{"formula": "Zn4AuIr2", "sg": "#65", "xc": "r2SCAN+SOC", "cell volume per atom [A^3/atom]": 15.3}
{"formula": "C12H22Er2O23", "sg": "P1", "xc": "r2SCAN+rVV10", "cell volume per atom [A^3/atom]": 9.0}
{"formula": "Al3Ga8Sr3", "sg": "#71", "xc": "r²SCAN", "cell volume per atom [A^3/atom]": 20.9}
{"formula": "MoTiHfO7", "sg": "#63", "xc": "r²SCAN", "cell volume per atom [A^3/atom]": 12.7}
{"formula": "Ag2ZnI4 (silver tetraiodozincate)", "sg": "#31", "xc": "r2SCAN+rVV10", "cell volume per atom [A^3/atom]": 34.8}
{"formula": "ScVO4 (scandium vanadate)", "sg": "#63", "xc": "GGA-PBEsol", "cell volume per atom [A^3/atom]": 12.9, "experimental value": "ScVO4 (I41/amd): volume = 11.79 Å³/atom (296 K, diffraction)"}
{"formula": "WSn2O5", "sg": "#63", "xc": "GGA-PBEsol", "cell volume per atom [A^3/atom]": 17.4}
{"formula": "Sn3Ge7Si2", "sg": "Cm", "case": "-2% biaxial strain in the (010) plane", "xc": "GGA-PBEsol", "cell volume per atom [A^3/atom]": 24.3}
{"formula": "B2 TaRu", "sg": "Pm-3m", "xc": "r²SCAN", "cell volume per atom [A^3/atom]": 15.8, "experimental value": "volume = 16.19 Å³/atom (diffraction)"}
{"formula": "MnSrSi4O10", "sg": "#130", "xc": "r2SCAN+U", "cell volume per atom [A^3/atom]": 13.8}
{"formula": "Li6NBr2Cl", "sg": "#87", "xc": "r²SCAN", "cell volume per atom [A^3/atom]": 16.6}
{"formula": "GaAl5P4N2", "sg": "Cm", "xc": "DFT-LDA", "cell volume per atom [A^3/atom]": 16.2}
{"formula": "HfTi2", "sg": "P-62m", "xc": "r²SCAN", "cell volume per atom [A^3/atom]": 19.0}
{"formula": "Ru2Mo", "sg": "#12", "case": "+3% uniaxial strain along [100]", "xc": "AM05", "cell volume per atom [A^3/atom]": 14.2}
{"formula": "GaNb2Sb3", "sg": "#115", "xc": "r²SCAN", "cell volume per atom [A^3/atom]": 20.4}
{"formula": "AgCuHf2", "sg": "#35", "xc": "r²SCAN", "cell volume per atom [A^3/atom]": 18.0}